| formula | symmetry | case | observed | theory | average volume per atom [Å^3/atom] |
|---|---|---|---|---|---|
| Ag3AuCl8 | C2/m | - | - | r²SCAN+rVV10 | 24.2 |
| K2RhO2F | P-3m1 | - | - | GGA-PBEsol | 13.7 |
| Sc2Pt3Si2 | Pbam | - | volume 15.87 Å³/atom (298 K, diffraction) | revTPSS | 15.8 |
| GdRu2SiC | Cmcm | - | volume 15.17 Å³/atom (293 K, diffraction) | r²SCAN | 15.1 |
| Mo3FeNiN | P213 | - | - | r²SCAN | 12.3 |
| Li3AgGa2Al3 | P-62m | - | - | r²SCAN+rVV10 | 15.8 |
| Li4LaP2 | R-3m | - | - | r²SCAN | 17.1 |
| nickel monoaluminide (NiAl) | P213 | - | NiAl (Pm-3m): volume 11.96 Å³/atom (diffraction) | HSEsol | 11.7 |
| Ir2Si | Pnma | - | - | PET-OMat-S (machine-learned potential) | 13.8 |
| SrMgS2 | Pmmn | - | - | HSE | 23.3 |
| ordered In0.75Al0.25Sb | P-43m | - | - | r²SCAN+rVV10 | 33.2 |
| Ta2W3Mo2 | R-3m | - | - | EAM (force field) | 16.4 |
| ungemachite (K3Na8Fe(NO3)2(SO4)6·6H2O) | - | - | volume 12.60 Å³/atom (diffraction) | r²SCAN+U+rVV10 | 12.1 |
| Cu2CdHfS4 | Fmm2 | - | - | HSE | 21.5 |
| SrCaPd2Ga4Si2 | C2 | - | - | PET-OMAD-S (machine-learned potential) | 18.4 |
| C2H3AgClN | P21/m | at 3 GPa | - | SevenNet-l3i5+D3(BJ) (machine-learned potential) | 11.5 |